DFT results

monoclinic K3Gd(BH4)6 in No. 14 / DFT-HSE06 / calculated bandgap: 6.25 eV
cubic BAs in No. 216 / r²SCAN+U+rVV10 / calculated bandgap: 1.34 eV; vs measured: band gap 1.82 eV (zincblende)
Sr2CaB2Se6 in C2/m / DFT-PBEsol / calculated bandgap: 1.20 eV
monoclinic InGe3N3 in No. 14 / DFT-r2SCAN / calculated bandgap: 0.39 eV
orthorhombic Fe5PtPdNi3 in No. 38, (0 1 0) face, 7.2 Å thin film / DFT-HSE06 / calculated bandgap: 0.00 eV
hexagonal Ga(IO3)3 in No. 173 / DFT-HSE06 / calculated bandgap: 5.06 eV; vs measured: optical gap 3.94 eV (at an unstated temperature, by optical measurement)
HgZn4Te5 in R3m, -1.5% uniaxial strain along [1-100] / DFT-HSE06 / calculated bandgap: 1.23 eV
triclinic Mn2OF2 in No. 1 / DFT-HSE06 / calculated bandgap: 2.73 eV
orthorhombic C2H6ClN5 in No. 19 / r²SCAN+rVV10 / calculated bandgap: 4.01 eV
orthorhombic SnSiGe2 in No. 25 / TASK / calculated bandgap: 0.39 eV
C16H12CoN8 in P-1 / DFT-HSE06 / calculated bandgap: 3.36 eV
hexagonal BaSrO2 in No. 187 / HSE06@PBE / calculated bandgap: 4.29 eV